Simulation summary

According to PET-OMAD-S (machine-learned potential), tetragonal TaGa3 [#139] (remark: without LO-TO splitting) has a highest zone-center phonon of 218 cm-1. At the DFT (PBEsol) level, CoCuAl3 [P3m1] (remark: without LO-TO splitting) shows a highest zone-center phonon of 386 cm-1. According to DFT (PBE), tetragonal B2AsSb [#115] (remark: without LO-TO splitting) has a highest zone-center phonon of 654 cm-1. At the r2SCAN+rVV10 level, orthorhombic RuOsGe3 [#30] (remark: without LO-TO splitting) shows a highest zone-center phonon of 328 cm-1. According to DFT (PBEsol), rhombohedral RbLuS2 [#166] (remark: without LO-TO splitting) has a highest zone-center phonon of 280 cm-1. At the r2SCAN+rVV10 level, cotunnite-type SnCl2 [#62] (remark: without LO-TO splitting) shows a highest zone-center phonon of 254 cm-1. According to GFN1-xTB (tight binding), cubic In4P3Sb [#215] (remark: without LO-TO splitting) has a highest zone-center phonon of 326 cm-1. According to r2SCAN+rVV10, cubic Ac2CdSe4 [#227] (remark: without LO-TO splitting) has a highest zone-center phonon of 183 cm-1. At the PET-OMAD-S (machine-learned potential) level, SrMg2As2 [P-3m1] (remark: without LO-TO splitting) shows a highest zone-center phonon of 263 cm-1. At the PET-OMAD-S (machine-learned potential) level, hexagonal AgAl [#194] (remark: without LO-TO splitting) shows a highest zone-center phonon of 265 cm-1. Experimentally, CaSO4 (Cmcm) has a highest zone-centre phonon of 1160 cm⁻¹ (Raman). At the DFT (PBEsol) level, anhydrite II (CaSO4) (remark: without LO-TO splitting) shows a highest zone-center phonon of 1103 cm-1. Experiment gives MgTiO3 (R-3) at ambient pressure a highest zone-centre phonon of 714 cm⁻¹ (powder, 293 K, Raman spectroscopy). At the DFT (PBEsol) level, geikielite (MgTiO3) [R-3] (at 2.5 GPa) (remark: without LO-TO splitting) shows a highest zone-center phonon of 712 cm-1. According to DFT (PBEsol), rhombohedral AlBP2 [#160] (+2% uniaxial deformation along [11-20]) (remark: without LO-TO splitting) has a highest zone-center phonon of 706 cm-1. As measured, InN (F-43m) has a highest zone-centre phonon of 457 cm⁻¹ (film, Raman scattering). According to DFT (PBEsol), hexagonal InN (remark: without LO-TO splitting) has a highest zone-center phonon of 561 cm-1. At the DFT (PBEsol) level, cubic CsKLiGaF6 [#216] (remark: without LO-TO splitting) shows a highest zone-center phonon of 481 cm-1. According to PET-OMAD-S (machine-learned potential), rhombohedral MgGeN2 [#160] (remark: without LO-TO splitting) has a highest zone-center phonon of 812 cm-1. Experimentally, KF (Fm-3m) has a highest zone-centre phonon of 185.8 cm⁻¹. According to DFT (PBEsol), cubic KF [#225] (remark: without LO-TO splitting) has a highest zone-center phonon of 183 cm-1. According to PET-OMat-S (machine-learned potential), hexagonal MoAl2 [#191] (remark: without LO-TO splitting) has a highest zone-center phonon of 408 cm-1. At the DFT (r2SCAN) level, triclinic TlC4N3 [#2] (remark: without LO-TO splitting) shows a highest zone-center phonon of 2286 cm-1. According to DFT (PBE), CdZn2Se2Te [P3m1] (remark: without LO-TO splitting) has a highest zone-center phonon of 214 cm-1. According to MACE-MPA-0 (machine-learned potential), B2 YZn (uniaxially strained by +3% along [001], zero transverse strain) (remark: without LO-TO splitting) has a highest zone-center phonon of 125 cm-1. According to DFT (PBEsol), rock-salt TiC [Fm-3m] (-0.8% biaxial strain in the (110) plane) (remark: without LO-TO splitting) has a highest zone-center phonon of 563 cm-1. When unstrained AlP (zincblende, F-43m) is measured, the zone-centre TO phonon is 439.4 cm⁻¹ (single crystal). At the DFT (PBEsol) level, zinc-blende AlP [F-43m] (-1% uniaxial strain along [111]) (remark: without LO-TO splitting) shows a highest zone-center phonon of 440 cm-1. At the r2SCAN+rVV10 level, monoclinic BiScTe3 [#12] (remark: without LO-TO splitting) shows a highest zone-center phonon of 225 cm-1. According to DFT (r2SCAN), rhombohedral BiSbS3 [#160] (remark: without LO-TO splitting) has a highest zone-center phonon of 275 cm-1. As measured, La2O3 (P-3m1) at ambient pressure has a highest zone-centre phonon of 408 cm⁻¹ (single crystal, Raman spectroscopy). At the DFT (PBEsol) level, hexagonal La2O3 [P-3m1] (at 2.5 GPa) (remark: without LO-TO splitting) shows a highest zone-center phonon of 447 cm-1. According to PET-OMAD-S (machine-learned potential), hexagonal LaYO3 [#187] (remark: without LO-TO splitting) has a highest zone-center phonon of 594 cm-1. In experiments on unstrained SnS2 (P-3m1), the highest zone-centre phonon is 339 cm⁻¹ (single crystal, room-temperature far-infrared reflectivity). At the PET-OMat-S+D3(BJ) (machine-learned potential) level, 2H-SnS2 ((0001) in-plane biaxial strain of -1%) (remark: without LO-TO splitting) shows a highest zone-center phonon of 344 cm-1. As measured, MoP (P-6m2) at ambient pressure has a highest zone-centre phonon of 409 cm⁻¹ (single crystal, Raman at room temperature). At the DFT (PBEsol) level, hexagonal MoP (under 4 GPa) (remark: without LO-TO splitting) shows a highest zone-center phonon of 424 cm-1. According to hybrid DFT (HSE06), cubic Ac(HF2)3 [#200] (remark: without LO-TO splitting) has a highest zone-center phonon of 1382 cm-1. At the DFT (r2SCAN) level, trigonal Na2BaMgV2O8 [#147] (remark: without LO-TO splitting) shows a highest zone-center phonon of 912 cm-1. According to DFT (PBEsol), rhombohedral CaSiO3 [#167] (remark: without LO-TO splitting) has a highest zone-center phonon of 1066 cm-1.